r2SCAN+rVV10 gives rhombohedral Sc2PTe2 (R-3m) a states at Fermi level with spin-orbit coupling of 0.48 per eV per atom.

DFT-r2SCAN gives BaAgGe (Imm2) a bulk modulus of 44 GPa.

DFT-HSE06 gives monoclinic InAl4Sb2P3 (Cm) a volume of 24.6 Å³/atom.

DFT-r2SCAN gives orthorhombic BaPdO2 (Cmcm) an electron density of states mass of 5.2 m_e, an effective density of conduction states at 300 K of 3e+20 per cm³, a distance to the next conduction band of 0.00 eV, a hole mass of 2.9 m_e, a hole density of states mass of 6.2 m_e and an effective density of valence states at 300 K of 3.8e+20 per cm³.

PBEsol+U predicts that cubic aluminium niobate (F-43m) has a bulk modulus of 95 GPa.

DFT-r2SCAN gives Y3AsS6 (Cmc21) a calculated band gap of 1.95 eV.

r2SCAN+rVV10 predicts that tetragonal AlGaAs2(100) [zincblende (110)] with a cubic SiGe(110) overlayer (remark: not checked against measurements) has a valence offset (film less substrate) of 0.62 eV and a conduction offset (film less substrate) of -0.07 eV.

r2SCAN+rVV10 gives the (010) face of orthorhombic LiRa2PO2N2 (Cmc21) a surface semilocal ionisation energy of 1.55 eV and a surface semilocal electron affinity of -1.52 eV.

r2SCAN+rVV10 predicts that rhombohedral AsP3 (R3m) has an energy above hull of 79 meV/atom, a cohesive energy of 3.35 eV/atom and a density of 3.03 g/cm³.

r2SCAN + spin-orbit coupling gives hexagonal ScAl3C3 (P63/mmc) (remark: The undoped crystal's own electrons and holes change the coefficient by 10 μV/K or more up to 10¹⁹ per cm³ at 600 K and up to 10²⁰ at 900 K, and the second set's often at heavier doping and lower temperature too. Those values, of which some even have their sign reversed, hang on the gap, and on giving electrons and holes the same relaxation time. r2SCAN usually makes a gap too narrow. HSE06 gives these bands a gap of 0.74 eV) a undoped conductivity over relaxation time (a, 300 K) of 0.0074 ×10¹⁸ per Ω m s, a undoped conductivity over relaxation time (a, 600 K) of 0.34 ×10¹⁸ per Ω m s, a undoped conductivity over relaxation time (a, 900 K) of 1.6 ×10¹⁸ per Ω m s, a undoped conductivity over relaxation time (c, 300 K) of 0.014 ×10¹⁸ per Ω m s, a undoped conductivity over relaxation time (c, 600 K) of 0.60 ×10¹⁸ per Ω m s and a undoped conductivity over relaxation time (c, 900 K) of 2.4 ×10¹⁸ per Ω m s.

r2SCAN+rVV10 and r2SCAN predicts that Ba2Sr2P2O (I4/mmm) has a mean longitudinal polar phonon of 30 meV.

DFT-r2SCAN gives LaMgGa2Al2 (P-3m1) a wavelength (dip in reflectance) of 470 nm and a reflectance (dip in reflectance) of 57 %.

r2SCAN+U gives hexagonal Ni2Mo3O8 (P63mc) a mean linear thermal expansion at 300 K of 5.0 ppm/K, a mean linear thermal expansion from 300 to 1000 K of 6.4 ppm/K, a fully quasi harmonic thermal expansion at 300 K of 5.1 ppm/K, a mean Gruneisen parameter at 300 K of 1.00, a thermal pressure at 300 K of 2.8 MPa/K and a zero point swelling of 0.65 % of volume.

DFT-r2SCAN predicts that monoclinic La2PN (P2/c) has an energy above hull of 100 meV/atom, a cohesive energy of 5.59 eV/atom and a density of 5.45 g/cm³.

DFT-r2SCAN predicts that the (100) face of tetragonal SrAg2Bi2 (P4/nmm) (film thickness 9.5 Å) has a mean distance to the nearest neighbour of 2.948 Å, a distance between the film's outermost nuclei of 8.150 Å and a shortest distance between two atoms of 2.798 Å.

Measurements on unstrained HgTe (F-43m) find a volume of 34.01 Å³/atom (diffraction). DFT-r2SCAN predicts that cubic mercuric telluride (F-43m) (-1.5% biaxial strain parallel to (001)) has a volume of 35.2 Å³/atom.

r2SCAN+rVV10 predicts that Rb3La3USe8 (R-3m) has an electron effective mass of 20.00 m_e.

DFT-r2SCAN gives YNiCuIn (F-43m) a volume of 17.4 Å³/atom.

r2SCAN+rVV10 predicts that rhombohedral Tb7MnBr12 (R-3) has a Neel temperature without 4f moments of 19 K, a mean field temperature without 4f moments of 26 K, a Curie Weiss temperature without 4f moments of -26 K and a magnon bandwidth of 6.8 meV.

r2SCAN + spin-orbit coupling gives valence-band holes in rhombohedral Zn3Al2Te6 (R3) a Seebeck coefficient at 300 K (doping 1e+18 per cm³) of 521 μV/K, a Seebeck coefficient at 300 K (doping 1e+19 per cm³) of 325 μV/K, a Seebeck coefficient at 300 K (doping 1e+20 per cm³) of 141 μV/K and a Seebeck coefficient at 300 K (doping 1e+21 per cm³) of 34 μV/K.

DFT-HSE06 predicts that monoclinic Li2Ga2Se3Te (C2) has a calculated smallest direct gap of 2.922 eV.

DFT-PBEsol predicts that rhombohedral Sc3In2Al2N7 (R-3m) has a lowest optical phonon at the zone centre (negative if imaginary) of 74.34 cm⁻¹.

Measurements on NaIO3 (Pnma) find a formation enthalpy of -481.8 kJ/mol, or -0.9987 eV/atom (298.15 K, National Bureau of Standards evaluation of thermochemical measurements). DFT-r2SCAN gives NaIO3 (P63) a formation energy of -0.93 eV/atom.

r2SCAN + spin-orbit coupling gives valence-band holes in rhombohedral rubidium beryllium fluoroborate (R32) a Seebeck coefficient at 900 K (doping 1e+18 per cm³) of 834 μV/K, a Seebeck coefficient at 900 K (doping 1e+19 per cm³) of 636 μV/K, a Seebeck coefficient at 900 K (doping 1e+20 per cm³) of 438 μV/K and a Seebeck coefficient at 900 K (doping 1e+21 per cm³) of 242 μV/K.

DFT-HSE06 gives rhombohedral Li2DyIO6 (R-3) (remark: 4f levels left out) a calculated least direct gap of 5.11 eV, a calculated band gap with spin-orbit coupling of 4.90 eV and a calculated least direct gap with spin-orbit coupling of 5.11 eV.

DFT-r2SCAN predicts that cubic ZrAuIn (F-43m) has a bulk modulus of 119 GPa.

Stillinger-Weber (force field) predicts that rhombohedral CdHg4Zn3Te8 (R3m) has an elastic constant C44 of 14.22 GPa, a Poisson's ratio (Hill average) of 0.336, a longitudinal speed of sound in a polycrystal of 3.162 km/s, a transverse speed of sound in a polycrystal of 1.571 km/s and an elastic Debye temperature of 166.0 K.

r2SCAN+rVV10 predicts that trigonal nickel thiogallate (P-3m1) has a highest phonon frequency of 459 cm-1, a mean phonon frequency of 233 cm-1, a Debye temperature of the mean phonon frequency of 446 K, a widest phonon gap of 42 cm-1, a zero point energy of 43.3 meV/atom and an isochoric specific heat at 298 K of 0.475 J/(g K).

DFT-r2SCAN gives tetragonal Ca2AgZn4Ge3 (P-4m2) a field gradient Vzz (Ca) of -1.20 ×10²¹ V/m², a field gradient's asymmetry (Ca) of 0.79, a quadrupole coupling size (Ca) of 1.18 MHz, a highest NQR line (Ca) of 0.236 MHz, a field gradient Vzz (Ag) of -3.97 ×10²¹ V/m² and a field gradient's asymmetry (Ag) of 0.00.

DFT-r2SCAN predicts that rhombohedral MnAuSe2 (R-3m) has a plasma frequency of 2.39 eV, a rms Fermi velocity of 4.49 ×10⁵ m/s, a resistivity times mean free path of 40.3 ×10⁻¹⁶ Ω m², a lowest plasma frequency of 0.21 eV, a highest plasma frequency of 2.93 eV and a resistivity times mean free path along best axis of 27.0 ×10⁻¹⁶ Ω m².

DFT-r2SCAN gives the (210) face of MnP-type platinum monogermanide (Pnma) a surface energy of 1.07 J/m2.

r2SCAN+rVV10 with HSE06 band edges gives H_i in orthorhombic BaYCuTe2Se (Cmcm) (growth conditions most conducive to defect formation) a formation energy with Fermi level at valence band top (charge +1) of 1.32 eV, a formation energy with Fermi level at valence band top (charge 0) of 1.92 eV and a formation energy with Fermi level at valence band top (charge -1) of 2.75 eV.